First-principles data

Task: estimate the r2SCAN+rVV10 result for In5As3Se3 (space group Pmm2).
Answer: electron mass parallel to the a-axis 0.072 m0, effective mass of electrons along the crystallographic b axis 0.088 m0 and electron effective mass m_e* along the c direction 0.099 m0

Task: estimate the DFT (r2SCAN) result for iridium-193 Mössbauer spectra of IrMg2Ca (space group Pnma, orthorhombic).
Answer: isomer shift at Ir nuclei with respect to a metallic Ir absorber 1.41 mm/s

Task: estimate the DFT (r2SCAN) result for RhMn4S8 (space group C2/m, monoclinic).
Answer: formation energy from the elements -0.80 eV atom⁻¹

Q: What does HSE06 with spin–orbit coupling give for electrons in Na3VO3S (space group R3c) (remark: The electrons are so heavy that they may hop rather than move in bands, which the calculation assumes)?
A: The maximum power factor per unit relaxation time (PF/τ) at room temperature is 13 ×10¹⁰ W/(m K² s), the maximum power factor per unit relaxation time (PF/τ) at 600 K is 13 ×10¹⁰ W/(m K² s) and the maximum power factor per unit relaxation time (PF/τ) at 900 K is 12 ×10¹⁰ W/(m K² s).

Task: estimate the EAM (force field) result for D022 Ni3Ta (space group I4/mmm, tetragonal) (+2.4% biaxial strain in the (100) plane).
Answer: lowest q = 0 optical phonon frequency ν_opt (minus sign if imaginary) 146.9 cm⁻¹

Q: What does hybrid DFT (HSE06) give for CsK5I6 (space group C2/m)?
A: The theoretical direct band gap is 4.96 eV, the theoretical band gap with SOC is 4.62 eV and the theoretical E_g^dir (with SOC) is 4.62 eV.

Q: What does DFT (r2SCAN) give for Sb2O9S2 (space group P41212, tetragonal)?
A: The energy above hull (E_hull) is 0.0 meV per atom, the crystal binding energy relative to isolated atoms is 4.22 eV atom⁻¹, the mass per unit volume is 3.90 g/cc and the formation energy with SOC is -1.402 eV atom⁻¹.

Task: estimate the r2SCAN+rVV10 result for ordered Rb1.5K0.5CeSe3 (space group C2/m, monoclinic).
Answer: first-neighbor distance r(Ce–Se) 2.69 angstrom, first-neighbor distance r(K–Se) 3.21 angstrom and first-neighbor distance r(Rb–Se) 3.30 angstrom

Task: estimate the r2SCAN with spin–orbit coupling result for Hf2MnSi2 (space group P4/mbm).
Answer: spin magnetization 0.37 T

Q: What does DFT (r2SCAN) give for Al3Ni2U (space group P6/mmm, hexagonal)?
A: The ε_2 at 0.5 eV excluding the intraband (Drude) term is 41, the ε_2 at 0.75 eV excluding the intraband (Drude) term is 47, the ε_2 at 1 eV excluding the intraband (Drude) term is 46, the ε_2 at 1.25 eV excluding the intraband (Drude) term is 33, the ε_2 at 1.5 eV excluding the intraband (Drude) term is 24 and the ε_2 at 2 eV excluding the intraband (Drude) term is 21.

Q: What does r2SCAN+rVV10 give for C6H22B10Ge2 (space group P2/c, monoclinic)?
A: The V/N is 9.0 A^3/atom.
Experimentally, it has a volume of 9.99 Å³/atom (298 K, diffraction).

Q: What does r2SCAN with spin–orbit coupling give for Zr2CoZn3 (space group R-3m)?
A: The m_L(Co) with spins along the c direction is 0.080 μ_B and the Co orbital moment for magnetization along the a axis is 0.080 μ_B.

Q: What does r2SCAN+rVV10 with HSE06 band edges give for a Te vacancy in Cu3TaTe4 (copper tantalum telluride) (space group P-43m, cubic)?
A: The unpaired electron count at charge +1 is 1, the unpaired electron count at charge 0 is 0.00 and the unpaired electron count at charge -1 is 1.

Task: estimate the DFT (r2SCAN) result for PtIrY2Si4 (space group Amm2, orthorhombic).
Answer: CIELAB lightness L* 76, CIELAB a* (+ red, − green) -2, b* 6 and chroma (C*_ab) 7

Task: estimate the r2SCAN+rVV10 result for a-C₀.₇Si₀.₂₄H₀.₀₆ (density 2.014 g/cm³) (remark: a learned potential made the glass).
Answer: tensile modulus 152 GPa, ⟨CN⟩ 3.32, average nearest-neighbor bond length 1.720 angstrom, ΔE_form 0.518 eV atom⁻¹ and pressure -2.9 GPa

Q: What does SCAN give for ZrZnAl2 (space group P4/mmm) (on the lattice of ZrAuAl2)?
A: The theoretical energy band gap is 0.00 eV.

Task: estimate the DFT (r2SCAN) result for MgMnRhPt (space group F-43m).
Answer: elastic shear modulus 74.4 GPa, tensile modulus 192 GPa, Poisson's ratio (μ) 0.29, mass per unit volume 10.7 g/cc, K 154 GPa and elastic anisotropy (universal index) 0.55

Q: What does DFT (r2SCAN) give for OsPuB4 (space group Cmmm, orthorhombic)?
A: The magnetic moment per atom is 0.00 Bohr magnetons per atom.

Q: What does DFT (r2SCAN) give for GaY3O6 (space group Cmc21, orthorhombic)?
A: The density of states effective mass for electrons is 0.49 m0, the N_C (300 K) is 8.6e+18 cm^-3, the energy of the next conduction band above the lowest one is 0.85 eV, the effective mass of holes is 2.2 m0, the density-of-states mass m_d* for holes is 4.7 m0 and the effective valence band density of states (300 K) is 2.5e+20 cm^-3.

Task: estimate the r2SCAN with HSE06 band edges result for Ga replacing Ti in tialite (aluminum titanate) (remark: further charges may be stable).
Answer: zero-phonon line for electron capture in charge state 0 3.41 eV, lattice reorganization energy λ (e⁻ capture, initial q = 0) 1.22 eV, mean energy of the phonons coupled to electron capture by a center of charge 0 68 meV, lower bound on the HR factor for electron capture at charge 0 18.0, classical NMP barrier (e⁻ capture, initial charge state 0) 0.98 eV and emission maximum assuming radiative electron capture by a center of charge 0 2.19 eV

Task: estimate the TM result for InAl4SbAs4 (space group Imm2) (+1.5% biaxial strain in the (001) plane, other dimensions held).
Answer: E_strain 5.138 meV per atom and mean biaxial stress (tension positive) 2.149 GPa

Task: estimate the DFT (r2SCAN) result for AlZnY2 (space group Fm-3m, cubic).
Answer: optical dielectric constant (real part, 633 nm) 4.3 and imaginary relative permittivity (2nk) at 633 nm 25

Q: What does DFT (r2SCAN) give for Cs2IrF6 (space group P-3m1)?
A: The formation energy from the elements is -2.45 eV atom⁻¹.

Q: What does DFT (r2SCAN) give for RuCoFeV (space group Pmmm, orthorhombic)?
A: The free-carrier plasma frequency is 4.62 eV, the v_F,rms is 4.11 ×10⁵ m/s, the ρ_0λ product is 10.2 ×10⁻¹⁶ Ω m², the minimum plasma energy ħω_p is 3.66 eV, the maximum plasma frequency is 5.18 eV and the electrical resistivity times electron mean free path (ρ·λ) for transport along the best axis is 8.55 ×10⁻¹⁶ Ω m².

Task: estimate the r2SCAN+rVV10 with HSE06 band edges result for hexagonal Tc(10-10)/cubic PbS(100) (remark: this method failed a lab check: a barrier's change between two metals on one substrate).
Answer: φ_Bp 0.18 eV

Q: What does r2SCAN+U give for CoCuYBaO5 (space group P4/nmm, tetragonal)?
A: The B_0 is 138 GPa.

Q: What does HSE06 with spin–orbit coupling give for holes in Cu3AsO4 (space group P-43m)?
A: The maximum power factor per unit relaxation time (PF/τ) at room temperature is 19 ×10¹⁰ W/(m K² s), the maximum power factor per unit relaxation time (PF/τ) at 600 K is 32 ×10¹⁰ W/(m K² s) and the maximum power factor per unit relaxation time (PF/τ) at 900 K is 33 ×10¹⁰ W/(m K² s).

Task: estimate the DFT (r2SCAN) result for AgPdMg (space group Cm, monoclinic).
Answer: Pd 4d electron count per atom (filled states) 9.6, centre of gravity of the occupied Pd 4d states with respect to the Fermi energy -2.85 eV, Ag 4d electron count per atom (filled states) 9.9 and centre of gravity of the occupied Ag 4d states with respect to the Fermi energy -5.20 eV

Q: What does DFT (r2SCAN) give for Pt8Ru (space group I4/mmm, tetragonal)?
A: The average ruthenium spin moment with its induced spin polarisation included is 2.21 μ_B.

Q: What does r2SCAN+rVV10 give for rhombohedral BaTiO3(11-20) on top of monoclinic BiScO3(010)?
A: The work of separation W_sep is 1.96 J m⁻² and the shortest interatomic distance across the interface is 1.94 angstrom.

Task: estimate the r2SCAN+U+rVV10 result for VSnInCl6 (space group P312, trigonal).
Answer: magnetic polarization J 0.089 T

Task: estimate the r2SCAN+rVV10 result for Tl5Po2Cl (space group I4/mcm, tetragonal).
Answer: energy above hull (E_hull) 0.0 meV per atom, crystal binding energy relative to isolated atoms 2.73 eV atom⁻¹, mass per unit volume 9.28 g/cc and formation energy with SOC -0.410 eV atom⁻¹